Calculated properties

Q: What does DD-RSH-CAM give for the point defect H_i× in Ba3Se2Po (P-3m1) (24-atom cell) (remark: doubtful: the run may have ended in a false, metastable or unconverged electronic or spin state)?
A: The theoretical largest E_g near the Fermi energy is 0.656 eV, the theoretical E_LUMO − E_HOMO is 0.000 eV and the total spin magnetic moment of the cell is 0.500 μB.

Q: What does HSE06+D3(BJ) give for Hf4SnSe9Te (Cm)?
A: The theoretical largest E_g near the Fermi energy is 0.515 eV and the theoretical E_LUMO − E_HOMO is 0.515 eV.

Q: What does HSE06+D3(BJ) give for As substituting for S (site 2 of 2) in Hf5S4Se6 (P-1) (1 in 8)?
A: The theoretical largest E_g near the Fermi energy is 1.003 eV and the theoretical E_LUMO − E_HOMO is 0.000 eV.
Experiment gives undoped HfS0.8Se1.2 (alloy, CdI2-type layered hexagonal, P-3m1) a band gap of 1.54 eV (300 K, optical absorption).

Task: estimate the GW (G₀W₀@r²SCAN) result for the point defect Vac_O× (site 2 of 3) in Sr2AlBiO6 (P21/c) (40-atom cell).
Answer: theoretical largest E_g near the Fermi energy 2.765 eV and theoretical E_LUMO − E_HOMO 2.765 eV

Q: What does DD-r²SCANH give for the point defect Sc_Bi in skippenite (Bi2Se2Te) (R-3m) (1 in 14)?
A: The theoretical largest E_g near the Fermi energy is 1.464 eV and the theoretical E_LUMO − E_HOMO is 1.464 eV.
Experimentally, undoped Bi2Se2Te (alloy, R-3m) has a band gap of 0.25 eV (ARPES at 10-80 K).

Q: What does DFT-HSE06 give for the point defect Ir_Mo in barium molybdate(VI) (BaMoO4) (C2/c) (1 in 4) (remark: doubtful)?
A: The theoretical largest E_g near the Fermi energy is 1.918 eV.
In experiments on undoped BaMoO4 (scheelite, I41/a), the optical gap is 4.3 eV (powder, solid-state synthesis at 900 C, crystallite size 154 nm, UV-Vis absorption).

Q: What does DFT-r2SCAN give for the point defect Mo_W in tungsten dinitride (WN2) (Fd-3m) (1 in 8)?
A: The theoretical largest E_g near the Fermi energy is 0.872 eV and the theoretical E_LUMO − E_HOMO is 0.872 eV.

Task: estimate the DFT-HSE06 result for the point defect Pd_Mo in molybdic oxide-II (P21/m) (1 in 8).
Answer: theoretical largest E_g near the Fermi energy 2.383 eV, theoretical E_LUMO − E_HOMO 2.383 eV, total spin magnetic moment of the cell 2 μB and max. atomic spin moment m_s 0.857 μB
Experimentally, undoped MoO3 (Pnma) has an optical gap of 3.05 eV (direct edge, optical spectra).

Q: What does r²SCAN0 give for the point defect N_P in IrPTe (Pbca) (1 in 8)?
A: The theoretical largest E_g near the Fermi energy is 2.168 eV and the theoretical E_LUMO − E_HOMO is 2.168 eV.

Q: What does r²SCAN+D3(BJ) give for the point defect Va_Sc× (site 1 of 2) in Sc2ZnVO6 (P1) (30-atom cell)?
A: The theoretical largest E_g near the Fermi energy is 2.385 eV and the theoretical E_LUMO − E_HOMO is 2.385 eV.

Task: estimate the vdW-DF2 result for the point defect Ni_In in wolframite indium orthoniobate (1 in 4) (remark: doubtful).
Answer: theoretical largest E_g near the Fermi energy 1.550 eV

Q: What does DFT-HSE06 give for the point defect Cl_F in K2TlGaF6 (R-3) (1 in 18)?
A: The theoretical largest E_g near the Fermi energy is 5.931 eV and the theoretical E_LUMO − E_HOMO is 5.931 eV.

Task: estimate the DFT-PBEsol result for Mg7BeC16 (Cm) (close pair).
Answer: theoretical largest E_g near the Fermi energy 2.330 eV and theoretical E_LUMO − E_HOMO 2.330 eV

Q: What does HISS give for the point defect Be_Mg in magnesium tetraboride (MgB4) (Pnma) (1 in 8)?
A: The theoretical largest E_g near the Fermi energy is 0.669 eV and the theoretical E_LUMO − E_HOMO is 0.669 eV.

Task: estimate the r²SCAN+D3(BJ) result for MgSb4Te7 (P-3m1).
Answer: theoretical largest E_g near the Fermi energy 0.447 eV and theoretical E_LUMO − E_HOMO 0.447 eV

Q: What does DFT-HSE06 give for the point defect Sb_Te (site 3 of 4) in Cd6SSeTe4 (P3m1) (1 in 12) (remark: doubtful)?
A: The theoretical largest E_g near the Fermi energy is 0.686 eV, the total spin magnetic moment of the cell is 0.000 μB and the max. atomic spin moment m_s is 0.000 μB.

Q: What does r²SCAN+D3(BJ) give for IrTe6I3 (R-3c)?
A: The theoretical largest E_g near the Fermi energy is 1.020 eV and the theoretical E_LUMO − E_HOMO is 1.020 eV.

Q: What does SOGGA11 give for the point defect P_N (next to 4 Hf) in LaCuHf2N4 (Cmcm) (1 in 16)?
A: The theoretical largest E_g near the Fermi energy is 0.437 eV and the theoretical E_LUMO − E_HOMO is 0.437 eV.

Task: estimate the PBE0 result for the point defect Vac_As× in Cs2K2HgAs2 (R-3m) (28-atom cell) (remark: doubtful: the k-mesh, or the interpolation on it, may be too coarse).
Answer: theoretical largest E_g near the Fermi energy 1.138 eV, total spin magnetic moment of the cell 1 μB and max. atomic spin moment m_s 0.040 μB

Task: estimate the ωB97X result for CaHCl2 (P-1).
Answer: theoretical largest E_g near the Fermi energy 12.22 eV and theoretical E_LUMO − E_HOMO 12.22 eV

Task: estimate the EV93 result for MgAuCuO4 (Imma).
Answer: theoretical largest E_g near the Fermi energy 0.421 eV and theoretical E_LUMO − E_HOMO 0.106 eV

Task: estimate the DFT-HSE06 result for the point defect O_Cl (4-fold site) in potassium trichlorocadmate (KCdCl3) (Imma) (1 in 18).
Answer: theoretical largest E_g near the Fermi energy 3.015 eV, theoretical E_LUMO − E_HOMO 3.015 eV, total spin magnetic moment of the cell 1 μB and max. atomic spin moment m_s 0.913 μB

Task: estimate the HISS result for Ba3SrTa2O9 (P-3m1).
Answer: theoretical largest E_g near the Fermi energy 5.815 eV and theoretical E_LUMO − E_HOMO 5.815 eV

Task: estimate the DFT-HSE06 result for the point defect As_Bi in K2InBiBr6 (R3) (1 in 4).
Answer: theoretical largest E_g near the Fermi energy 2.334 eV and theoretical E_LUMO − E_HOMO 2.334 eV